crystal, symmetry, functional, electronic permittivity by r2SCAN, measured
ScSI, Pmmn, r2SCAN, 5.76, -
Cu2LiRbI4, I222, r2SCAN, 3.76, -
AgRbC2, P4_2/mmc, r2SCAN, 3.21, -
TaBiRb2O6, Fm-3m, r2SCAN, 5.52, -
Ca2PbCl6, Immm, r2SCAN, 3.44, -
AlNa3As2, Ibam, r2SCAN, 6.40, -
GaSnSbO6, P312, r2SCAN, 4.17, -
rock-salt silver(I) chloride, Fm-3m, r2SCAN, 4.52, electronic permittivity = 3.97
ArCaCl2, R-3m, r2SCAN, 2.29, -
TiPbSr2O6, P2_1/c, r2SCAN, 5.27, -
GaLiCs2P2, Ibam, r2SCAN, 6.37, -
AlHgS2, C2/m, r2SCAN, 5.89, -
Al2BeS4, Pnma, r2SCAN, 4.67, -
RhCoCu2O4, R-3m, r2SCAN, 10.56, -
RhAgCs2F6, Fm-3m, r2SCAN, 3.25, -
AgBaSb, P6_3/mmc, r2SCAN, 12.43, -